First-principles data

DFT-r2SCAN gives the (101̄0) surface of Sc₂Co₃Ru (P6₃/mmc, No. 194) (remark: on (10−10), next to Co and Sc) an energy of H2O's fragments side by side in r2SCAN of -3.10 eV.
DFT-r2SCAN predicts that Rh₂CuGa (P4/mmm, No. 123) has a plasma frequency of 4.77 eV, a rms Fermi velocity of 3.20 ×10⁵ m/s, a resistivity times mean free path of 8.21 ×10⁻¹⁶ Ω m², a lowest plasma frequency of 4.62 eV, a highest plasma frequency of 5.06 eV and a resistivity times mean free path along best axis of 7.32 ×10⁻¹⁶ Ω m².
HSE06+SOC gives electrons in the conduction band of SrTiO₃ (Imma, No. 74) a highest power factor over relaxation time (with a coefficient of at least 100 microvolt per K, 300 K) of 24 ×10¹⁰ W/(m K² s).
SevenNet-0 (machine-learned potential) gives Ti₅MoCN₅ (P3m1, No. 156) a lowest optical phonon at the zone centre (negative if imaginary) of 67.09 cm⁻¹.
vdW-DF-cx predicts that Ag₃PS₄ (P4̄3m, No. 215) has a volume of 21.7 Å³ per atom. In the lab, Ag3PS4 (Pmn21) shows a volume of 21.32 Å³/atom (diffraction).
r²SCAN+U gives RbCeMgCl₆ (P3̄1c, No. 163) an electron density of states mass of 34 m_e, an effective density of conduction states at 300 K of 4.9e+21 per cm³, a distance to the next conduction band of its spin of 0.00 eV, a distance to the conduction bottom of the other spin of 0.83 eV, a hole density of states mass of 25 m_e and an effective density of valence states at 300 K of 3.2e+21 per cm³.
DFT-r2SCAN predicts that Pt2CoAl3 (P4/mmm) has a density of states within about 0.2 eV of the Fermi level of 0.481 states/eV per atom.
DFT-r2SCAN predicts that Li2InSn (Pmmn) has a reflectance (450 nm) of 69 %, a reflectance (550 nm) of 70 %, a reflectance (633 nm) of 69 % and a reflectance (650 nm) of 70 %.
r²SCAN+rVV10 predicts that glassy S₀.₄₄Te₀.₃₅Ge₀.₂₁ (remark: a learned potential made the glass; the alloy has partly unmixed) has a harmonic heat capacity (500 K) of 0.326 J/(g K) and a harmonic heat capacity (600 K) of 0.329 J/(g K).
DFT-r2SCAN predicts that Ir₂Ga₉ (P2₁/c, No. 14) has a mean Bader basin volume (Ir) of 21.3 Å³ and a mean Bader basin volume (Ga) of 15.3 Å³.
DFT-r2SCAN gives SrZnInGa₂ (Imm2, No. 44) an electron-phonon coupling constant λ of 0.346 and an electrons' mean free path at 300 K of 13.13 nm.
DFT-r2SCAN predicts that Ba₂CaPt₄Ga₃ (P4̄m2, No. 115) has a formation energy of -0.87 eV per atom.